Calculated properties

Sr2SnSbS5 (space group Cmc21)
functional: r2SCAN+rVV10
remark: has imaginary modes; without LO-TO splitting
top optical phonon: 339 cm-1

KInW2O8 (space group P-3m1)
functional: DFT-HSE06
computed band gap: 6.3 eV

Ba2CdP2 (space group Cmc21)
functional: r2SCAN+rVV10
elastic constant (C11): 90.0 GPa
elastic constant (C12): 26.1 GPa
elastic constant (C13): 28.7 GPa
elastic constant (C22): 66.2 GPa
elastic constant (C23): 32.4 GPa
elastic constant (C33): 62.4 GPa

NaMgAlH6 (space group P42nm)
functional: DFT-r2SCAN
mean Bader basin volume (Na): 8.5 Å³
mean Bader basin volume (Mg): 6.1 Å³
mean Bader basin volume (Al): 4.7 Å³
mean Bader basin volume (H): 11.9 Å³

film of YF3(010) on TiO2(110) (P42/mnm)
functional: r2SCAN+rVV10
work of separation: 0.839 J/m²
shortest distance across: 1.96 Å
interface dipole: -0.598 eV

Zn3BeS4 (space group R3m)
functional: DFT-r2SCAN
gap slope with pressure: 56.7 meV/GPa
computed gap slope with log volume: -4.65 eV
computed least direct gap slope with log volume: -4.65 eV
hydrostatic bulk modulus: 82.1 GPa

cubic SrFeO3
functional: DFT-r2SCAN
magnetisation: 0.82 T
spin polarisation at Fermi level: 13 %
experiment: saturation moment per atom 0.7 μB (in a saturating field, 4 K, pulsed-field magnetization along [111])

V6InSb (space group Pm-3)
functional: DFT-r2SCAN
interband ε2 (3 eV): 20
interband ε2 (5 eV): 7.7

BaPtGe3 (space group I4mm)
functional: DFT-r2SCAN
volume: 22 Å³/atom
experiment: volume 21.31 Å³/atom (293 K, diffraction)

Sr2CuGaO3S (space group P4/nmm)
functional: DFT-r2SCAN
rms displacement at 298 K (O, c): 0.090 Å
rms displacement at 298 K (O, perpendicular to c): 0.086 Å
rms displacement at 298 K (S, c): 0.090 Å
rms displacement at 298 K (S, perpendicular to c): 0.083 Å

BaMnP2S8 (space group P-3), at 600 K
functional: DFT-r2SCAN
lattice thermal conductivity (a): 0.92 W/(m K)
lattice thermal conductivity (b): 0.92 W/(m K)
lattice thermal conductivity (c): 0.57 W/(m K)

Rb7N12Se (space group R-3)
functional: DFT-r2SCAN
mean Bader charge (Rb): 0.83 e
mean Bader charge (N): -0.36 e
mean Bader charge (Se): -1.46 e

CaRuRhP2 (space group I-4m2)
functional: DFT-r2SCAN
mean interband ε2 from 800 to 2500 nm: 22

HoScO2Se (space group P21/m)
functional: DFT-r2SCAN
energy of formation: -3.4 eV/atom

SrRhBi (space group P21/m)
functional: r2SCAN+rVV10
states at Fermi level with spin-orbit coupling: 0.51 per eV per atom

β-AlF3, Al interstitial (Al_i)
functional: r2SCAN with HSE06 band edges
zero phonon line (electron capture at charge +3): 5.54 eV
relaxation energy (electron capture at charge +3): 3.14 eV
emission peak if radiative (electron capture at charge +3): 2.40 eV
emission width at 300 K (electron capture at charge +3): 1.00 eV

HfFeB3 (space group Cmcm)
functional: DFT-r2SCAN
resistivity times mean free path along worst axis: 50.1 ×10⁻¹⁶ Ω m²

(010) InNbO4 surface (space group P2/c), 11.6 Å film
functional: DFT-HSE06
computed band gap: 4.9 eV

Tb6FeBi2 (space group P-62m)
functional: r2SCAN+rVV10
elastic constant (C11): 95.7 GPa
elastic constant (C12): 48.2 GPa
elastic constant (C13): 41.5 GPa
elastic constant (C33): 83.7 GPa
elastic constant (C44): 45.6 GPa

Zn4Te3Se (space group P-43m), F on Se's site, in the growth that favours it most
functional: r2SCAN+rVV10 with HSE06 band edges
formation energy with Fermi level in mid gap: 1.60 eV

RbInCrCl6 (space group C2)
functional: r2SCAN+U+rVV10
electron mass (along b): 21 m_e
electron mass (at 17° from [101]): 41 m_e

Rb2PaBr2Cl4 (space group I4/mmm)
functional: r2SCAN+rVV10
site moments (Pa): 0.91 μB

Y3Pd5Cu2 (space group P4/mbm)
functional: DFT-r2SCAN
interband ε2 (0.5 eV): 84
interband ε2 (0.75 eV): 53
interband ε2 (1 eV): 41
interband ε2 (1.25 eV): 31
interband ε2 (1.5 eV): 22
interband ε2 (2 eV): 15

film of Na(110) on MgTe(10-10)
functional: r2SCAN+rVV10
remark: this method failed a lab check: work of separation
work of separation: 0.446 J/m²